Calculated properties

| Compound | Space group | Case | experiment | Theory | Remark | Result |
|---|---|---|---|---|---|---|
| C32H32N2 | P-1 | - | - | r2SCAN+rVV10 | - | electrons per atom (filled shells, C 2p) 2.8; band centre from the valence band top (filled shells, C 2p) -5.83 eV; electrons per atom (filled shells, H 1s) 0.7; band centre from the valence band top (filled shells, H 1s) -6.53 eV; electrons per atom (filled shells, N 2p) 3.2; band centre from the valence band top (filled shells, N 2p) -5.43 eV |
| AuAg5Ti2 | Cmmm | - | - | PBEsol | - | volume 16.4 Å³/atom |
| IrZrLi4O6 | C2 | - | - | r2SCAN shifted to the HSE06 gap | - | computed onset above band gap 0.14 eV; onset of direct absorption at 10 per μm 2.53 eV; direct absorption at 589 nm 4.5 per μm; efficiency of an ideal solar cell 0.5 μm thick by direct absorption 20.8 % |
| Rh4SrB | P6/mmm | - | - | r2SCAN | - | mean Bader basin volume (Sr) 16.6 Å³; mean Bader basin volume (Rh) 17.6 Å³; mean Bader basin volume (B) 7.0 Å³ |
| Ba3Ti2O7 | Fmm2 | electrons | - | HSE06+SOC | - | Seebeck coefficient at 900 K (doping 1e+18 per cm³) -701 μV/K; Seebeck coefficient at 900 K (doping 1e+19 per cm³) -503 μV/K; Seebeck coefficient at 900 K (doping 1e+20 per cm³) -306 μV/K; Seebeck coefficient at 900 K (doping 1e+21 per cm³) -121 μV/K |
| Zn4AgIr | C2/m | - | - | r2SCAN | - | elastic constant (C44) 59.2 GPa; elastic constant (C55) 44.5 GPa; elastic constant (C66) 59.6 GPa; elastic constant (C15) -22.4 GPa; elastic constant (C25) -6.0 GPa; elastic constant (C35) 33.9 GPa |
| cobalt monophosphide (CoP) | Pnma | - | - | optB88-vdW | - | elastic constant C33 304 GPa; elastic constant C44 109 GPa; elastic constant C66 109 GPa |
| Ag2InBSe4 | I-4 | - | - | PBEsol | doubtful | mean electronic relative permittivity 10.47; long-wavelength refractive index (mean over directions) 3.236 |
| Ta2SrFr2O7 | I4/mmm | - | - | r2SCAN | - | electrons per atom (filled shells, Ta 5d) 2.4; band centre from the valence band top (filled shells, Ta 5d) -3.62 eV; electrons per atom (filled shells, O 2p) 5.0; band centre from the valence band top (filled shells, O 2p) -2.19 eV |
| CdI2-type tin(IV) selenide | - | holes | - | r2SCAN+SOC | The undoped crystal's own electrons and holes change the coefficient by 10 μV/K or more up to 10¹⁸ per cm³ at 600 K and up to 10¹⁹ at 900 K, and the second set's often at heavier doping and lower temperature too. Those values, of which some even have their sign reversed, hang on the gap, and on giving electrons and holes the same relaxation time. r2SCAN usually makes a gap too narrow. HSE06 gives these bands a gap of 1.21 eV | Seebeck coefficient at 300 K (doping 1e+18 per cm³) 641 μV/K; Seebeck coefficient at 300 K (doping 1e+19 per cm³) 443 μV/K; Seebeck coefficient at 300 K (doping 1e+20 per cm³) 251 μV/K; Seebeck coefficient at 300 K (doping 1e+21 per cm³) 88 μV/K |
| CoFeB | Pnma | - | - | r2SCAN | - | shear modulus 133 GPa; Young's modulus 338 GPa; Poisson ratio 0.27; density 7.68 g/cm³; hydrostatic bulk modulus 245 GPa; universal anisotropy index 0.59 |
| indium(I) bromide (InBr) | Cmcm | - | volume = 32.67 Å³/atom (diffraction) | PET-MAD (a learned potential that was trained on r2SCAN), at its own relaxed structure and not DFT's | - | volume 32.5 Å³/atom |
| double perovskite NbLa2LiO6 | - | +1.5% shear strain between [001] and [010] | - | HSE06 | - | lowest optical phonon at the zone centre (negative if imaginary) 66.25 cm⁻¹ |
| W2ScC3 | P6_3/mmc | (0001) slab | - | r2SCAN | - | surface energy 3.56 J/m2 |
| Zr2PTe | R3m | - | - | r2SCAN | metallic, and in good metals electrons carry most of the heat | bulk over shear modulus 1.74; longitudinal sound speed 5.39 km/s; transverse sound speed 3.07 km/s; mean sound speed 3.41 km/s; Debye temperature 365 K; minimum lattice thermal conductivity 0.83 W/(m K) |
| TiSn3O8 | Immm | electrons | - | HSE06+SOC | - | Seebeck coefficient at 300 K (doping 1e+18 per cm³) -522 μV/K; Seebeck coefficient at 300 K (doping 1e+19 per cm³) -328 μV/K; Seebeck coefficient at 300 K (doping 1e+20 per cm³) -157 μV/K; Seebeck coefficient at 300 K (doping 1e+21 per cm³) -55 μV/K |
| Ni2BaAs2 | C2/c | - | Ni2BaAs2 (I4/mmm): plasma energy = 4.33 eV (single crystal, in the basal plane, 300 K, reflectance) | r2SCAN | - | unscreened plasma energy of free electrons 2.84 eV; least unscreened plasma energy over polarisations 2.52 eV; lowest plasmon 13.22 eV; plasmonic quality −ε1/ε2 at 633 nm 0.28; sunlight absorbed by an opaque piece 47 %; daylight through a 10 nm film 48 % |
| Pt9AgZn2 | P4/mmm | - | - | r2SCAN | - | unscreened plasma energy of free electrons 5.22 eV; least unscreened plasma energy over polarisations 5.10 eV; plasmonic quality −ε1/ε2 at 633 nm 0.75; sunlight absorbed by an opaque piece 27 %; daylight through a 10 nm film 21 %; width of hyperbolic range 0.00 eV |
| Pt2FeCa2 | Immm | - | - | r2SCAN | - | states at Fermi level with spin-orbit coupling 0.44 per eV per atom; cohesive energy with spin-orbit coupling 4.52 eV/atom |
| α-BaHfP2O8 | - | electron trapped by its own lattice distortion | - | r2SCAN | - | trapping energy 0.84 eV; level below conduction band 2.28 eV; distortion energy 1.44 eV; hopping barrier 0.47 eV |
| MnAg2O3 | P4_12_12 | - | - | r2SCAN+U | - | bulk modulus 101 GPa |
| LiAg2Sc3O6 | C2/m | - | - | HSE06 | - | computed smallest direct gap 4.003 eV |
| V2CaAs2 | I4/mmm | - | - | r2SCAN | - | energy of formation -0.80 eV/atom |
| zirconium diphosphide (ZrP2) | Pnma | - | - | r2SCAN | metallic, and in good metals electrons carry most of the heat | electronic thermal conductivity by Wiedemann Franz at 300 K 18 W/(m K); bulk over shear modulus 1.55; longitudinal sound speed 6.97 km/s; transverse sound speed 4.11 km/s; mean sound speed 4.55 km/s; Debye temperature 528 K; minimum lattice thermal conductivity 1.3 W/(m K) |
| SrSbAsO6 | P312 | - | - | r2SCAN | - | largest shear thickness coupling k2 0.9 %; largest clamped film e31f 0.34 C/m²; largest harvesting figure 1.3 GPa |
| ScLi2O2F | Pmmn | - | - | r2SCAN | - | field gradient Vzz (Sc) -0.82 ×10²¹ V/m²; field gradient's asymmetry (Sc) 0.63; quadrupole coupling size (Sc) 4.39 MHz; highest NQR line (Sc) 0.901 MHz; field gradient Vzz (F) 1.03 ×10²¹ V/m²; field gradient's asymmetry (F) 0.23 |
| Pt2PdF9 | C2 | (101) slab, PtF2-terminated, with F beneath, from the bulk band edges | - | r2SCAN | - | surface ionization energy 7.48 eV |
| MgCd4S5 | R3m | (11-20) surface, ending in MgCd4S5 over MgCd4S5, from the bulk band edges | - | r2SCAN+rVV10 | - | surface electron affinity 4.43 eV |
| Sr6MgW4O18 | P1 | - | - | r2SCAN+U | - | mean Bader basin volume (Sr) 17.1 Å³; mean Bader basin volume (Mg) 5.0 Å³; mean Bader basin volume (W) 9.7 Å³; mean Bader basin volume (O) 15.1 Å³ |
| Ni7Co4Fe | P-1 | - | - | PBEsol+DMFT at 600 K with a fixed double counting | - | magnetic ions' share of the states at the poorer edge of the gap by DMFT, taken as 0 if there is no gap or a wide band sets it 0.00 % |
| MoVP2 | P-3m1 | - | - | r2SCAN | - | absorption of a small sphere in water (400 to 700 nm) 12 μm²/μm³; absorption of a small sphere in water (700 to 1350 nm) 4.5 μm²/μm³ |
| IrCa6Sr2 | Fm-3m | - | - | Meep, on r2SCAN | - | contrast of the mask's dense lines 95.9 %; mask's difference in best focus between two pitches 16.2 nm |